HSE06 with spin–orbit coupling gives tetragonal Ru2Si3 an intrinsic Seebeck coefficient along the a axis at 600 K of 107 μV K⁻¹, a Sc (undoped, 600 K) of 734 μV K⁻¹ and a Sc (undoped, 900 K) of 520 μV K⁻¹.
r²SCAN+rVV10 gives a P6/mmm Li3N(10-10)/Fm-3m Li2S(110) stack, coincidence cell 2 an ideal work of separation (W_sep) of 0.651 J/m², a closest atomic contact across the interface of 2.00 angstrom and a dipole-induced potential shift at the interface of -0.379 eV.
r²SCAN+U predicts that NiCoGaO4 (space group P4_122) (at T = 300 K) has a lattice thermal conductivity of 48 W m-1 K-1, an isotopically pure lattice thermal conductivity of 49 W m-1 K-1, a phonon thermal conductivity for a grain size of 100 nm of 15 W m-1 K-1, a phonon thermal diffusivity of 16 mm²/s, a CV/V of 3.09 MJ/(m³ K) and a heat-capacity-weighted anharmonic phonon linewidth as a percentage of frequency of 0.53.
r²SCAN+rVV10 predicts that Sb3Se4 (space group C2/m) has a G of 12.5 GPa, an elastic modulus (E) of 33.2 GPa, a Poisson ratio of 0.32, a mass per unit volume of 5.85 g cm⁻³, a bulk modulus (K) of 27.4 GPa and a universal elastic anisotropy index of 6.8.
r²SCAN with spin–orbit coupling predicts that p-type transport in Ba3SrMg4F16 (space group Cm) (remark: The holes are so heavy that they may hop rather than move in bands, which the calculation assumes) has a maximum PF/τ at 300 K of 4.2 ×10¹⁰ W/(m K² s), a maximum PF/τ at 600 K of 5.2 ×10¹⁰ W/(m K² s) and a maximum PF/τ at 900 K of 5.7 ×10¹⁰ W/(m K² s).
HSE06 hybrid DFT predicts that Mg3Pt2ZnGa3 (space group P-62m) has a D(E) averaged from about 0.2 eV below to about 0.2 eV above EF of 0.236 states/eV per atom.
revPBE+D3 gives chalcopyrite CuInS2 (space group I-42d) a cell volume per atom of 21 Å3/atom. In the lab, it shows a volume of 21.04 Å³/atom (diffraction).
r2SCAN meta-GGA gives RhPdZn4 (space group C2/m) a per-atom electron population of the occupied Rh(4d) states of 8.8, an occupied Rh 4d band center relative to the Fermi level of -2.32 eV, a per-atom electron population of the occupied Pd(4d) states of 9.6, an occupied Pd 4d band center relative to the Fermi level of -3.43 eV, a per-atom electron population of the occupied Zn(3d) states of 10 and an occupied Zn 3d band center relative to the Fermi level of -7.61 eV.
r²SCAN+U+rVV10 predicts that TlCrGeCl6 (space group P312) has an energy separation to the next valence band of the same spin of 0.17 eV.
HSE06 hybrid DFT predicts that TlMnICl2 (space group P21/m) has a magnitude of the largest Mn magnetic moment within atomic spheres of 4.33 μ_B.
HSE06+D3 predicts that CuNO3 (space group Pnma) has an E_form of -0.2 eV/atom.
r2SCAN meta-GGA predicts that VCrMn (space group P4mm) has a density of states at the Fermi level of 0.46 per eV per atom.
r2SCAN meta-GGA gives a-WSiP (atomic ratio W:Si:P = 70:20:10) (remark: a learned potential made the glass) a resistivity ρ at 300 K (Kubo-Greenwood) of 177 μΩ·cm.
r2SCAN meta-GGA predicts that AgTiVO5 (space group Pna21) has a mass per unit volume of 4.28 g cm⁻³, an energy relative to competing phases of 45 meV/atom and a cohesive energy of 5.66 eV/atom.
r2SCAN meta-GGA predicts that Sn2SiGe5 (space group Cm) has an average nearest-neighbor distance around Si (CN = 4) of 2.436 angstrom and an average nearest-neighbor distance around Ge (CN = 4) of 2.530 angstrom.
Boltzmann equation in PET-MAD, on a structure that the potential relaxed and DFT didn't gives Be4TeSe3 (space group P-43m) (temperature: 300, grain: 20) a relative coherence contribution to the lattice thermal conductivity at 300 K (BTE, machine-learned potential) of 0.43 %, a Γ_4ph/Γ_total of heat-carrying modes (300 K, BTE, ML potential) of 7.5 %, a thermal-conductivity-weighted median phonon mean free path at 300 K from the BTE with a machine-learning interatomic potential of 148.8 nm, a lattice thermal conductivity κa at 300 K (Boltzmann transport, ML potential) of 49.03 W m-1 K-1, a b-axis lattice thermal conductivity at 300 K (machine-learned interatomic potential, phonon BTE) of 49.03 W m-1 K-1 and a c-axis lattice thermal conductivity at 300 K from the Boltzmann transport equation with a machine-learned potential of 49.03 W m-1 K-1.